3C-SiC [F-43m], -1% uniaxial strain along [001] | mBJ | orientationally averaged effective hole mass (harmonic average) 0.506 mₑ; vs measured: unstrained SiC (3C, F-43m): hole mass = 0.45 m_e
zircon ThGeO4 | r²SCAN | volumetric mass density 7.07 g/cm3 | E_hull (compound itself excluded from the hull) -4 meV atom⁻¹ | atomization energy per atom 6.51 eV/atom; vs measured: density = 7.08 g/cm³ (zircon (β), directly measured density)
AgTaO3 [R-3c, rhombohedral] | PET-OMAD-S (machine-learned potential) | Hill shear modulus 72.84 GPa | Young's modulus E in the Hill approximation 194.0 GPa | Γ-point frequency of the computational cell's topmost phonon branch 884.5 1/cm | Poisson's ratio (Voigt–Reuss–Hill average) 0.332 | longitudinal wave velocity of the polycrystalline aggregate 5.557 km s⁻¹ | polycrystalline shear wave velocity 2.790 km s⁻¹
cubic BaTiO3, -1.6% isotropic strain within the (001) plane | rigid-ion Morse (force field) | strain energy per atom 4.500 meV atom⁻¹ | average of the two in-plane principal stresses (tension taken as positive) -3.600 GPa
T2-MgAl2C2 [P-3m1] | PET-OMat-S (machine-learned potential) | atomic volume 11.5 A^3/atom; vs measured: volume = 11.49 Å³/atom (298 K, diffraction)
PtGeS [Pmn21, orthorhombic] | HSE | calculated band gap Eg 0.68 eV
Zr2Mn3Sn [R-3m] | GGA-PBE | largest atom-resolved magnetic moment 2.15 μB | net magnetization 0.16 T | absolute DOS spin polarization at EF 11 % | lowest energy among non-FM spin configurations, referenced to FM -73 meV per magnetic atom
K2NaCu3As2 [R-3m, rhombohedral] | r²SCAN | volumetric mass density 3.90 g/cm3 | E_hull (compound itself excluded from the hull) 81 meV atom⁻¹ | atomization energy per atom 2.85 eV/atom
cubic BaCl2 [Fm-3m] | GGA-PBE | total magnetic moment per atom 0.00 Bohr magnetons per atom
LiNbSe2 [P31m, trigonal] | r2SCAN+rVV10 | volumetric mass density 5.72 g/cm3 | E_hull (compound itself excluded from the hull) 56 meV atom⁻¹ | atomization energy per atom 4.65 eV/atom
CaCoSi [P4/nmm, tetragonal] | r²SCAN | volumetric mass density 3.86 g/cm3 | E_hull (compound itself excluded from the hull) 8 meV atom⁻¹ | atomization energy per atom 4.30 eV/atom | DOS at the Fermi level 0.43 per eV per atom
ZnSiO3 ilmenite | PET-OMAD-S (machine-learned potential) | Hill shear modulus 69.87 GPa | Young's modulus E in the Hill approximation 187.8 GPa | C11 421.1 GPa | C12 158.9 GPa | C13 96.36 GPa | C33 303.5 GPa